Simulation summary

Mg3Pd12Sb in P4/mmm, #123; r2SCAN; energy above hull: 12 meV/atom; cohesive energy: 4.01 eV/atom; states at Fermi level: 0.74 per eV per atom; unenhanced Sommerfeld coefficient: 28.0 mJ/(mol K²); density: 9.89 g/cm³; formation energy with spin-orbit coupling: -0.446 eV/atom
Ce2CI2 in R-3m; r²SCAN+rVV10; energy above hull: 114 meV/atom; cohesive energy: 4.92 eV/atom; states at Fermi level: 0.72 per eV per atom; unenhanced Sommerfeld coefficient: 8.45 mJ/(mol K²); density: 6.16 g/cm³; formation energy with spin-orbit coupling: -0.994 eV/atom
PuPt2In7 in I4/mmm, #139; r2SCAN; energy above hull: 87 meV/atom; cohesive energy: 3.61 eV/atom; states at Fermi level: 0.65 per eV per atom; unenhanced Sommerfeld coefficient: 15.3 mJ/(mol K²); density: 10.13 g/cm³; formation energy with spin-orbit coupling: -0.456 eV/atom [expt.: Sommerfeld coefficient 250 mJ/(mol K²) (from 7 to 13 K, from the heat capacity, on a single crystal)]
CeVSb3 in Pbcm; r²SCAN+rVV10; energy above hull: 0.0 meV/atom; cohesive energy: 4.22 eV/atom; states at Fermi level: 0.51 per eV per atom; unenhanced Sommerfeld coefficient: 5.95 mJ/(mol K²); density: 7.35 g/cm³; formation energy with spin-orbit coupling: -0.684 eV/atom
CaPt6B2 in P6/mmm; r2SCAN; energy above hull: 0.0 meV/atom; cohesive energy: 6.04 eV/atom; states at Fermi level: 0.28 per eV per atom; unenhanced Sommerfeld coefficient: 5.85 mJ/(mol K²); density: 13.91 g/cm³; formation energy with spin-orbit coupling: -0.605 eV/atom
EuI2F in P63/mmc; r²SCAN+rVV10; energy above hull: 55 meV/atom; cohesive energy: 3.86 eV/atom; states at Fermi level: 1.26 per eV per atom; unenhanced Sommerfeld coefficient: 11.88 mJ/(mol K²); density: 5.98 g/cm³; formation energy with spin-orbit coupling: -2.327 eV/atom
Ta2CuP in P21/m, #11; r2SCAN; energy above hull: 80 meV/atom; cohesive energy: 6.33 eV/atom; states at Fermi level: 0.26 per eV per atom; unenhanced Sommerfeld coefficient: 2.48 mJ/(mol K²); density: 13.08 g/cm³; formation energy with spin-orbit coupling: -0.538 eV/atom
Ti2Ta2Co in I4/mmm; r2SCAN; energy above hull: 82 meV/atom; cohesive energy: 6.09 eV/atom; states at Fermi level: 1.04 per eV per atom; unenhanced Sommerfeld coefficient: 12.30 mJ/(mol K²); density: 10.74 g/cm³; formation energy with spin-orbit coupling: -0.092 eV/atom
Mg5Pt4Ag in P4/mmm; r2SCAN; energy above hull: 11 meV/atom; cohesive energy: 4.18 eV/atom; states at Fermi level: 0.22 per eV per atom; unenhanced Sommerfeld coefficient: 5.3 mJ/(mol K²); density: 10.5 g/cm³; formation energy with spin-orbit coupling: -0.739 eV/atom
BaRhIn5 in P4/mmm, #123; r2SCAN; energy above hull: 107 meV/atom; cohesive energy: 3.20 eV/atom; states at Fermi level: 0.32 per eV per atom; unenhanced Sommerfeld coefficient: 5.25 mJ/(mol K²); density: 7.45 g/cm³
Ti2Ta2Nb5 in P-1, #2; r2SCAN; energy above hull: 24 meV/atom; cohesive energy: 6.36 eV/atom; states at Fermi level: 1.44 per eV per atom; unenhanced Sommerfeld coefficient: 30.51 mJ/(mol K²); density: 9.55 g/cm³; formation energy with spin-orbit coupling: 0.019 eV/atom
Sc12Co5Sb in Immm, #71; r2SCAN; energy above hull: 0.0 meV/atom; cohesive energy: 4.46 eV/atom; states at Fermi level: 0.56 per eV per atom; unenhanced Sommerfeld coefficient: 23.8 mJ/(mol K²); density: 4.53 g/cm³; formation energy with spin-orbit coupling: -0.318 eV/atom
MgRuSi2 in Cmcm; r2SCAN; energy above hull: 55 meV/atom; cohesive energy: 4.75 eV/atom; states at Fermi level: 0.16 per eV per atom; unenhanced Sommerfeld coefficient: 1.48 mJ/(mol K²); density: 5.19 g/cm³
BaPdCu in P-6m2, #187; r2SCAN; energy above hull: 65 meV/atom; cohesive energy: 3.67 eV/atom; states at Fermi level: 0.36 per eV per atom; unenhanced Sommerfeld coefficient: 2.55 mJ/(mol K²); density: 6.79 g/cm³
Sc5Ni2 in Ibam; r2SCAN; energy above hull: 36 meV/atom; cohesive energy: 4.46 eV/atom; states at Fermi level: 0.89 per eV per atom; unenhanced Sommerfeld coefficient: 14.77 mJ/(mol K²); density: 4.20 g/cm³
InCrBr4 in Cccm; r²SCAN+U+rVV10; energy above hull: 95 meV/atom; states at Fermi level: 0.18 per eV per atom; unenhanced Sommerfeld coefficient: 2.52 mJ/(mol K²); density: 4.56 g/cm³